Within DFT (r2SCAN), cubic Fr2TlAlH6 (space group Fm-3m) is found to have a hull distance of 70 meV per atom, a crystal density of 6.33 g cm⁻³ and a SOC-corrected formation energy of -0.153 eV/atom.
K2CdGeO4 (space group I-4) was studied in BEEF-vdW, where its computed band gap equals 2.4 eV.
In the lab, Gd3GaO6 (Cmc21) shows a thermal conductivity of 3.2 W/(m K) (polycrystal, 98% dense, 295 K, laser flash). Within DFT (r2SCAN), orthorhombic Gd3GaO6 (space group Cmc2_1) (at 300 K) is found to have a κ_lat of 5.0 W/m-K, an isotopically pure lattice thermal conductivity of 5.1 W/m-K, a lattice thermal conductivity including grain-boundary scattering (100 nm grains) of 3.1 W/m-K, a phonon thermal diffusivity of 2.1 mm²/s, a volumetric heat capacity at constant volume of 2.41 MJ/(m³ K) and a heat-capacity-weighted anharmonic linewidth (% of frequency) of 2.0.
Within hybrid DFT (HSE06), Cr_i in tellurantimony (Sb2Te3) (remark: further charges may be stable) is found to have an E_ZPL (electron capture, initial charge +2) of 0.26 eV, a reorganisation energy λ for electron capture by a centre of charge +2 of 0.09 eV, a mean energy of the phonons coupled to electron capture by a center of charge +2 of 12 meV, a lower bound to the Huang-Rhys S factor for electron capture at a centre in charge state +2 of 7.6, a classical barrier for nonradiative electron capture in the +2 charge state of 0.08 eV and an E_em (radiative e⁻ capture, initial charge +2) of 0.17 eV.
Within r²SCAN+U, monoclinic PbMnCr2O8 (space group C2/m) is found to have a hull distance of 44 meV per atom, a crystal density of 4.64 g cm⁻³ and a SOC-corrected formation energy of -1.750 eV/atom.
rhombohedral KLiHg2Cl6 (space group R-3) was studied in r²SCAN+rVV10, where its average QTAIM charge of K equals 0.88 e, its average QTAIM charge of Li equals 0.91 e, its average QTAIM charge of Hg equals 0.94 e and its average QTAIM charge of Cl equals -0.61 e.
Vacancy-assisted diffusion of substitutional Cu on Cd sites in zinc blende CdTe (space group F-43m) (2- charge state, unpaired electrons: 1) was studied in DFT (r2SCAN), where its ΔE_m for 3D migration equals 0.98 eV and its highest TS energy among impurity hops equals 0.92 eV.
tetragonal SrPd2O4 (space group I4_1/a) was studied in DFT (r2SCAN), where its distance between the nearest palladium and oxygen atoms equals 1.96 Å and its distance between the nearest strontium and oxygen atoms equals 2.55 Å.